Simulation summary

Crystal & Symmetry & Case & Theory & Remark & Result & experiment \\
\hline
defect chalcopyrite Ga2MnS4 & - & - & DFT-r2SCAN & - & C11 63.0 GPa; C12 29.6 GPa; C13 37.6 GPa; C33 67.1 GPa; C44 36.6 GPa; C66 31.1 GPa & - \\
ZrGeTe4 & Cmc21 & - & HSEsol & - & enthalpy of formation -0.6 eV atom⁻¹ & - \\
Sr-åkermanite (Sr2MgSi2O7) & P-421m & electrons & r2SCAN + spin-orbit coupling & - & thermopower at 300 K for a doping level of 1e+18 cm⁻³ -394 μV K⁻¹; thermopower at 300 K for a doping level of 1e+19 cm⁻³ -204 μV K⁻¹; thermopower at 300 K for a doping level of 1e+20 cm⁻³ -63 μV K⁻¹ & - \\
Heusler AlCo2Nb & - & - & LAK & - & atomic volume 14 Å³ per atom & - \\
tetragonal MoCaO4 & P4/nbm, #125 & - & MS-PBEl & - & computed minimum direct band gap 3.191 eV & MoCaO4 (tetragonal scheelite, I41/a): band gap 4.5 eV (single crystal, optical absorption) \\
rhombohedral SnHf2N & R3m, #160 & - & PET-OMat-S (machine-learned potential) & - & atomic volume 17 Å³ per atom & - \\
Y2Te3 & R-3m & Zr on Y's site, in the growth that favours it most & r2SCAN+rVV10 with HSE06 band edges & further charges may be stable & defect formation energy E^f for a mid-gap Fermi level 0.52 eV & - \\
trigonal Ca2BaP2 & P-3m1, #164 & (10-11) face, 14.5 Å thick film & DFT-r2SCAN & - & E_vac − E_VBM 3.3 eV & - \\